Computed values

With DFT (r2SCAN), we obtain for L12 NiPt3 (Pm-3m) an isobaric heat capacity at 300 K of 102.4 J/(mol K), a mass-specific heat capacity at 300 K of 0.159 J/(g K) and an electronic specific heat C_el of 3.6 J/(mol K).

With PBEsol+DMFT, we obtain for the WMoGe2Si2 (110) surface (P4/mmm) (9.2 Å film) a Sommerfeld coefficient of 8.358 mJ/(mol K²).

Calculations on LaYGa2Al2 (P-3m1) with DFT (r2SCAN) yield an energy above hull (E_hull) of 30 meV per atom, a cohesive energy of 4.16 eV/atom, a N(E_F) of 0.45 per eV per atom, a Sommerfeld parameter γ from the bare DOS at E_F of 6.42 mJ/(mol K²) and a density ρ of 5.06 g/cm³.

Calculations on Nb5In (P-62m) (on the lattice of Zr5In) with PBEsol+DMFT yield a Sommerfeld coefficient of 28.662 mJ/(mol K²).

Calculations on V2CSe2 (R-3m) with r2SCAN+rVV10 yield an energy above hull (E_hull) of 108 meV per atom, a cohesive energy of 5.35 eV/atom, a N(E_F) of 0.21 per eV per atom, a Sommerfeld parameter γ from the bare DOS at E_F of 2.50 mJ/(mol K²) and a density ρ of 5.97 g/cm³.

With DFT (r2SCAN), we obtain for Mn2Ni3Ga (P-3m1) an energy above hull (E_hull) of 16 meV per atom, a cohesive energy of 4.22 eV/atom, a N(E_F) of 0.75 per eV per atom, a Sommerfeld parameter γ from the bare DOS at E_F of 10.56 mJ/(mol K²) and a density ρ of 8.11 g/cm³.

With PET-OMat, harmonic, on a structure that the potential relaxed and DFT didn't, we obtain for In2MoO5 (Pnma) a MLIP ratio of the top to the bottom of the first phonon gap (1 if gapless) of 1.06, an E_ZP (ML potential) of 57.7 meV per atom and a MLIP vibrational entropy S_vib at 298 K of 182.4 J/(mol K).

With PBEsol+DMFT, we obtain for W2TiMoS8 (P3m1) a Sommerfeld coefficient of 2.69 mJ/(mol K²).

With DFT (r2SCAN), we obtain for La3NiPd3 (Imm2) an energy above hull (E_hull) of 47 meV per atom, a cohesive energy of 4.80 eV/atom, a N(E_F) of 0.69 per eV per atom, a Sommerfeld parameter γ from the bare DOS at E_F of 11.34 mJ/(mol K²) and a density ρ of 7.99 g/cm³.

Measurements on ZrO2 (amorphous) find a heat capacity of 55.47 J/(mol K). Calculations on orthorhombic-II zirconia (ZrO2) with r2SCAN, harmonic, at constant volume yield a C_V(298 K) from r2SCAN harmonic phonons of 55.5 J/(mol K).

Calculations on L11 NiCu with r2SCAN+DMFT at 600 K with a fixed double counting yield a DMFT magnetic-ion character of the band-edge states (lesser of the two edge values, 0 if there is no gap or a broad band defines it) of 0.00 % and an electronic heat capacity coefficient by DMFT of 5.88 mJ/(mol K²).

When RuB2 (Pmmn) is measured, the Sommerfeld coefficient is 1.65 mJ/(mol K²) (from 0.085 to 3 K, from the heat capacity, on a polycrystal). Calculations on ReB2-type ruthenium diboride (P63/mmc) (spin-orbit: if heavy) with r2SCAN with the coupling to phonons yield a r2SCAN electronic specific heat coefficient γ, including any spin-orbit correction of 4.86 mJ/(mol K²).

Calculations on MgSc3N (Pm-3m) with DFT (PBEsol) yield a frequency of the lowest Γ-point optical mode (negative values denote imaginary frequencies) of 191.8 1/cm, a mean coefficient of linear thermal expansion at T = 300 K of 8.574 ppm/K, an overall Grueneisen parameter (T = 300 K) of 1.185, a molar heat capacity at constant pressure and 300 K of 114.15 J/(mol K) and a standard entropy at 298.15 K of 124.35 J/(mol K).

Calculations on CaLaNi2Pb2 (P-3m1) with PBEsol+DMFT yield a Sommerfeld coefficient of 16.050 mJ/(mol K²).

Calculations on Zr6CuO (P-1) with DFT (r2SCAN) yield an energy above hull (E_hull) of 90 meV per atom, a cohesive energy of 5.83 eV/atom, a N(E_F) of 0.77 per eV per atom, a Sommerfeld parameter γ from the bare DOS at E_F of 14.56 mJ/(mol K²) and a density ρ of 6.77 g/cm³.

Calculations on melt-quenched amorphous Hf0.61La0.39O0.921N0.589 with r2SCAN+rVV10 (remark: a learned potential made the glass) yield a vibrational entropy at 300 K of 2.84 k_B per atom and a phonon zero-point energy of 59.8 meV per atom.

Calculations on Ca3Si2P4 (P21/c) with DFT (r2SCAN) yield a lattice vibrational entropy at 50 K of 11.7 J/(mol K), a lattice vibrational entropy at 100 K of 55.8 J/(mol K), a lattice vibrational entropy at 200 K of 151.2 J/(mol K), a lattice vibrational entropy at 298 K of 225.0 J/(mol K), a lattice vibrational entropy at 600 K of 370.8 J/(mol K) and a lattice vibrational entropy at 1000 K of 482.4 J/(mol K).

With r2SCAN+U+rVV10, we obtain for CuNiF2 (R-3m) an energy above hull (E_hull) of 529 meV per atom, a N(E_F) of 0.09 per eV per atom, a Sommerfeld parameter γ from the bare DOS at E_F of 0.80 mJ/(mol K²) and a density ρ of 4.80 g/cm³.

With DFT (r2SCAN), we obtain for Mg3Pd2As2 (Pbcm) an energy above hull (E_hull) of 69 meV per atom, a cohesive energy of 3.36 eV/atom, a N(E_F) of 0.17 per eV per atom, a Sommerfeld parameter γ from the bare DOS at E_F of 2.80 mJ/(mol K²) and a density ρ of 5.89 g/cm³.

With DFT (r2SCAN), we obtain for Y6MoO12 (R-3) a lattice vibrational entropy at 50 K of 21 J/(mol K), a lattice vibrational entropy at 100 K of 87 J/(mol K), a lattice vibrational entropy at 200 K of 245 J/(mol K), a lattice vibrational entropy at 298 K of 380 J/(mol K), a lattice vibrational entropy at 600 K of 669 J/(mol K) and a lattice vibrational entropy at 1000 K of 902 J/(mol K).

With DFT (r2SCAN), we obtain for Ba2Mg6PdZn (Fm-3m) an energy above hull (E_hull) of 55 meV per atom, a cohesive energy of 2.18 eV/atom, a N(E_F) of 0.33 per eV per atom, a Sommerfeld parameter γ from the bare DOS at E_F of 7.7 mJ/(mol K²) and a density ρ of 3.48 g/cm³.

Calculations on CsCuZrSe3 (Cmcm) with r2SCAN, harmonic yield a ratio of upper to lower edge energy of the lowest-energy phonon gap with the r2SCAN meta-GGA (taken as 1 if gapless) of 1, a zero-point energy (r2SCAN) of 23.2 meV per atom and a vibrational entropy S_vib at 298 K (r2SCAN) of 249.0 J/(mol K).

With PBEsol+DMFT, we obtain for FeCo2InN (P4/mmm) a Sommerfeld coefficient of 55.20 mJ/(mol K²).

Calculations on D1a MoNi4 with DFT (r2SCAN) yield a Cv (T = 50 K) of 18.0 J/(mol K), a Cv (T = 100 K) of 65.5 J/(mol K), a Cv (T = 200 K) of 104.5 J/(mol K), a Cv (T = 298 K) of 115.0 J/(mol K), a Cv (T = 600 K) of 122.0 J/(mol K) and a Cv (T = 1000 K) of 124.0 J/(mol K).

Calculations on Ag3Zn2Ga4 (P3m1) with DFT (r2SCAN) yield an energy above hull (E_hull) of 104 meV per atom, a cohesive energy of 2.47 eV/atom, a N(E_F) of 0.25 per eV per atom, a Sommerfeld parameter γ from the bare DOS at E_F of 5.40 mJ/(mol K²) and a density ρ of 7.99 g/cm³.

When MnSi (P213) is measured, the standard entropy is 46.5 J/(mol K) (298 K). Calculations on B20 manganese monosilicide (MnSi) (P213) with DFT (r2SCAN) yield a lattice vibrational entropy at 50 K of 1.2 J/(mol K), a lattice vibrational entropy at 100 K of 8.0 J/(mol K), a lattice vibrational entropy at 200 K of 27.2 J/(mol K), a lattice vibrational entropy at 298 K of 43.2 J/(mol K), a lattice vibrational entropy at 600 K of 75.2 J/(mol K) and a lattice vibrational entropy at 1000 K of 100.2 J/(mol K).

Calculations on ZrCoNi4 (F-43m) with DFT (r2SCAN) yield an energy above hull (E_hull) of 29 meV per atom, a cohesive energy of 5.12 eV/atom, a N(E_F) of 0.62 per eV per atom, a Sommerfeld parameter γ from the bare DOS at E_F of 8.76 mJ/(mol K²) and a density ρ of 8.61 g/cm³.

In the lab, SrF2 (Fm-3m) shows a standard entropy of 82.11 J/(mol K) (298.15 K, evaluated compilation). Calculations on cubic strontium fluoride (SrF2) (Fm-3m) (started as Pnma) with DFT (r2SCAN) (remark: doubtful: a label or description may not fit the structure that was computed) yield a standard entropy at 298.15 K of 80.31 J/(mol K).

With PBEsol+DMFT, we obtain for palladium diselenide (PdSe2) (Pa-3) a Sommerfeld coefficient of 5.016 mJ/(mol K²).

Calculations on Ca2Rh5AgB2 (P4/mbm) with DFT (r2SCAN) yield an energy above hull (E_hull) of 75 meV per atom, a cohesive energy of 5.13 eV/atom, a N(E_F) of 0.40 per eV per atom, a Sommerfeld parameter γ from the bare DOS at E_F of 9.5 mJ/(mol K²) and a density ρ of 8.33 g/cm³.

With DFT (r2SCAN), we obtain for antiperovskite lithium oxybromide (Li3OBr) (Pm-3m) a Cv (T = 50 K) of 16.5 J/(mol K), a Cv (T = 100 K) of 45.0 J/(mol K), a Cv (T = 200 K) of 85.5 J/(mol K), a Cv (T = 298 K) of 103.5 J/(mol K), a Cv (T = 600 K) of 118.5 J/(mol K) and a Cv (T = 1000 K) of 122.5 J/(mol K).

With DFT (r2SCAN), we obtain for Zr2CoZn (P4/mmm) an energy above hull (E_hull) of 18 meV per atom, a cohesive energy of 4.70 eV/atom, a N(E_F) of 0.50 per eV per atom, a Sommerfeld parameter γ from the bare DOS at E_F of 4.72 mJ/(mol K²) and a density ρ of 7.29 g/cm³.